DFT results

r2SCAN, from the Fermi surface gives SrPdP (P63/mmc) a mean plasma frequency of 4.80 eV. rev-vdW-DF2 gives an isolated sheet of BN (P-6m2) (layer number N = 1) a cleavage energy of 0.35 J/m2. PBEsol predicts that cadmium magnesium zinc telluride (CdMgZn₂Te₄) (Pm) (remark: doubtful) has a static dielectric constant of 10.5. r2SCAN+rVV10 predicts that LiNaB₂O₄ (R3) has a shear modulus of 24 GPa and a Young's modulus of 63 GPa. Experimentally, Si (Fd-3m) has a volume of 20.02 Å³/atom (300 K, diffraction). LDA gives hexagonal diamond Si a volume of 19.9 Å³/atom. r2SCAN+U gives iron aluminum oxide (Fe₃AlO₆) (P-31c) a magnetic moment of 0.50 μB/atom. PET-OMat-S (machine-learned potential) predicts that half-Heusler PdLuSb (F-43m) has a formation energy of -1.07 eV/atom. In experiments on CsCl (Pm-3m), the band gap is 8.0 eV. GW (G0W0 from LDA) gives rock-salt CsCl (Fm-3m) a calculated band gap of 7.48 eV. r2SCAN predicts that silver zinc vanadium oxide (AgZnVO₄) (I-4) has a density of 4.49 g/cm³, an energy above competing phases of 19 meV/atom and a cohesive energy of 4.70 eV/atom. PBE0 gives antifluorite Na₂Te a calculated band gap of 3.54 eV. r2SCAN gives K2PtH2 (Fddd) a density of 4.54 g/cm³, an energy above competing phases of 55 meV/atom and a cohesive energy of 2.75 eV/atom. PBE gives Zr₂SiSb₃ (P-4m2) a volume of 22.3 Å³/atom. r2SCAN+rVV10 gives RuPo₂ (C2/m) a formation energy of 0.03 eV/atom. PET-MAD-S 1.6 (machine-learned potential) predicts that TaVC2 (P-6m2) has a shear modulus (Hill average) of 105.0 GPa, a Young's modulus (Hill average) of 273.6 GPa and a Poisson's ratio (Hill average) of 0.303. the Bethe-Salpeter equation (on r2SCAN's bands) gives ferroelectric TaLiO₃ (R3c) (gap: G0W0) a binding energy of the lowest singlet exciton by the Bethe-Salpeter equation of 0.712 eV, a height of the first bright exciton above the lowest singlet of 172 meV, a separation of the lowest singlet from the first that isn't dark of 0.000 meV, a total oscillator strength of the first bright exciton of 1.52 per nm³, a best-polarised oscillator strength of the first bright exciton of 2.3 per nm³ and a height of the lowest singlet exciton above the lowest triplet of 173.7 meV. r2SCAN+U gives BeCr12GeO21 (P-1) a volume of 9.6 Å³/atom. revTPSS predicts that KMgAs (P4/nmm) has a calculated smallest direct gap of 1.431 eV. r2SCAN gives EuY2S4 (I-42d) a volume of 21.6 Å³/atom. r2SCAN+U+rVV10 predicts that ilmenite-type MnSnO3 (R-3) has a magnetic moment of 0.00 μB/atom. PBEsol gives yttrium tantalum sulfide (YTaS₄) (P2/c) a hole mass (harmonic mean over directions) of 0.414 m_e, a shear modulus (Hill average) of 29.70 GPa, a Young's modulus (Hill average) of 79.38 GPa, a Poisson's ratio (Hill average) of 0.336 and a longitudinal speed of sound in a polycrystal of 4.798 km/s. PBEsol predicts that cubic Rb₂S (+0.75% [001] uniaxial strain) (remark: doubtful) has a hole mass (harmonic mean over directions) of 2.467 m_e. PET-OMat, quasi-harmonic to first order (on a structure that the potential relaxed and DFT didn't) gives magnesium nickel nitride (MgNi₃N) (Pm-3m) a mean linear thermal expansion at 300 K by a learned potential of 9.4 10⁻⁶/K, a mean linear thermal expansion from 300 to 1000 K by a learned potential of 10.8 10⁻⁶/K, a mean Grüneisen parameter at 300 K by a learned potential of 1.49, a thermal expansion along a at 300 K by a learned potential of 9.4 10⁻⁶/K, a thermal expansion along b at 300 K by a learned potential of 9.4 10⁻⁶/K and a thermal expansion along c at 300 K by a learned potential of 9.4 10⁻⁶/K. When BaSi2B2O8 (Pnma) is measured, the volume is 11.57 Å³/atom (diffraction). PBEsol gives BaSi2B2O8 (P-3c1) a volume of 12.1 Å³/atom. PBEsol gives rock-salt CaS (Fm-3m) a shear modulus (Hill average) of 42.14 GPa, a Young's modulus (Hill average) of 103.0 GPa, an elastic constant C11 of 139.2 GPa, an elastic constant C12 of 23.13 GPa and an elastic constant C44 of 33.95 GPa.